Computed values

We ran DFT-r2SCAN on Au2Rh6Ti in Immm, orthorhombic and found that its mean atomic volume is 14.7 Å³/atom.
We ran DFT-r2SCAN on GaBeCuSe3 in C2221, orthorhombic and found that its mean atomic volume is 20.2 Å³/atom.
We ran r2SCAN+rVV10 on La2GeSb4 in P-4m2 and found that its mean atomic volume is 30.1 Å³/atom.
We ran r2SCANh on CaMg8Hg3Zn4S16 in I-4m2 and found that its mean atomic volume is 22.8 Å³/atom.
When ZrLi2Na2Se4 in C2/m, monoclinic is calculated with DFT-r2SCAN, the mean atomic volume is 22.3 Å³/atom.
We ran DFT-r2SCAN on Na2HfWO6 in R-3 and found that its mean atomic volume is 12.0 Å³/atom.
We ran DFT-HSE06 on IrMn3Hf2 in R-3m, rhombohedral (remark: not the ground state) and found that its mean atomic volume is 16.9 Å³/atom.
When TiFr2Te3O12 in R-3m, rhombohedral is calculated with DFT-r2SCAN, the mean atomic volume is 14.8 Å³/atom.
We ran MACE-MPA-0 (machine-learned potential) on CuNa2AsSe4 in I-42m, tetragonal and found that its mean atomic volume is 27.6 Å³/atom.
When Sc2CoAl8 in P4/mmm is calculated with DFT-r2SCAN, the mean atomic volume is 16.4 Å³/atom.
We ran SCC-DFTB (tight binding) on lonsdaleite silicon (+0.75% biaxial strain in the (0001) plane) and found that its mean atomic volume is 20.6 Å³/atom. When unstrained Si (Fd-3m) is measured, the volume is 20.02 Å³/atom (298 K, diffraction).
When Ag2BaSiSe3S in P1, triclinic is calculated with r2SCAN+rVV10, the mean atomic volume is 25.0 Å³/atom.
We ran r2SCAN+rVV10 on AlBa2Se3 in C2/m, monoclinic and found that its mean atomic volume is 34.1 Å³/atom.
We ran DFT-r2SCAN on CuRu4Ta3 in Pmmm, orthorhombic and found that its mean atomic volume is 15.1 Å³/atom.
We ran r2SCAN+rVV10 on hafnium disulphide (HfS2) in P63mc, hexagonal and found that its mean atomic volume is 22.6 Å³/atom.
When samarium scandate (SmScO3) in Pnma, orthorhombic is calculated with r2SCAN+rVV10, the mean atomic volume is 12.6 Å³/atom. When SmScO3 (Pnma) is measured, the volume is 12.70 Å³/atom (diffraction).
We ran r2SCAN+U+rVV10 on cesium tetrachlorochromate(II) (Cs2CrCl4) in I4/mmm, tetragonal and found that its mean atomic volume is 30.8 Å³/atom.
When MoHfO4 in C2/m, monoclinic is calculated with r2SCAN+U, the mean atomic volume is 12.1 Å³/atom.
We ran DFT-r2SCAN on CuCaSrGeSi2 in Fmmm, orthorhombic and found that its mean atomic volume is 21.9 Å³/atom.
When SnPb in R-3m, rhombohedral is calculated with PET-OMat-S (machine-learned potential), the mean atomic volume is 40.2 Å³/atom.
We ran DFT-PBEsol on barium molybdate (BaMoO4) in Cmcm, orthorhombic and found that its mean atomic volume is 18.6 Å³/atom. Experiment gives BaMoO4 (I41/a) a volume of 16.67 Å³/atom (298 K, diffraction).
We ran r2SCAN+rVV10 on Sn2AgNa3S6 in C2/m, monoclinic and found that its mean atomic volume is 20.5 Å³/atom.
When D8₈ Mn5Si3 is calculated with HSEsol, the mean atomic volume is 12.9 Å³/atom. In the lab, it shows a volume of 12.44 Å³/atom (diffraction).
We ran r2SCAN+rVV10 on C12H16N2O2S in P-1, triclinic and found that its mean atomic volume is 8.9 Å³/atom.
We ran EAM (force field) on AuAgTi6 in Pm-3, cubic (1 + 1 superlattice) and found that its mean atomic volume is 18.4 Å³/atom.
When AlNi9La2 in Cmmm, orthorhombic is calculated with DFT-r2SCAN, the mean atomic volume is 14.3 Å³/atom.
We ran DFT-r2SCAN on Ba2PtAuZn in P21/m and found that its mean atomic volume is 29.5 Å³/atom.
When NbSeSBr2 in P-1, triclinic is calculated with r2SCAN+rVV10, the mean atomic volume is 25.4 Å³/atom.
When GaCa2Ge3 in Fmmm, orthorhombic is calculated with DFT-r2SCAN, the mean atomic volume is 22.9 Å³/atom.
We ran HISS on PdTa in P4/nmm, tetragonal and found that its mean atomic volume is 16.2 Å³/atom.
We ran DFT-r2SCAN on LiHfPd in P4/nmm and found that its mean atomic volume is 17.1 Å³/atom.
We ran rev-vdW-DF2 on hydrogen chloride (HCl) in Pnma, orthorhombic (at 6 GPa) and found that its mean atomic volume is 13.3 Å³/atom. In experiments on HCl (Cmc21) at ambient pressure, the volume is 19.77 Å³/atom (diffraction).